Compound  Space group  System  lab value  Method  Remark  Result
A15 V3Pt  Pm-3n  +2% biaxial strain in the (001) plane  unstrained V3Pt (Pm-3n): band gap = 0 eV (a metal, no gap)  DFT (LDA)  -  computed E_gap 0.00 eV
BaRhPtIn2  P4/nmm  neutral Rh vacancy, 30-atom cell, from the pure elements  -  DFT-HSE06  doubtful: it includes the strain energy of another functional's geometry  formation energy E_f 0.99 eV
La2OS2  -  (010) thin film, with a thickness of about 8 Å, orientation given in the ordered crystal's own axes  -  DFT-r2SCAN  -  VBM depth below vacuum 4.94 eV
ReGa3  P42/mnm  -  -  DFT-r2SCAN  -  position of the reflectivity dip 550 nm; reflectance R(λ_dip) 37 %
potassium triniobate  Cmcm  -  optical gap = 3.7 eV (at an unstated temperature, on a powder)  r2SCAN with spin–orbit coupling  -  E_g (r2SCAN+SOC) 3.11 eV
TiMoS2Se2  P3m1  neutral Ti vacancy, pure-element reservoirs, 24-atom supercell  -  HSE06+D3(BJ)  doubtful: it includes the strain energy of another functional's geometry  formation energy E_f 5.01 eV
RbHg5Cl11  C2/m  -  -  r2SCAN+rVV10  -  nearest-neighbour Hg–Cl distance 2.32 Å; nearest-neighbour Rb–Cl distance 3.25 Å
HgZn2S2Se  R3m  neutral S vacancy (next to 1 Hg and 3 Zn), pure-element reservoirs, 24-atom supercell  -  DFT-HSE06  doubtful: it includes the strain energy of another functional's geometry  formation energy E_f 2.26 eV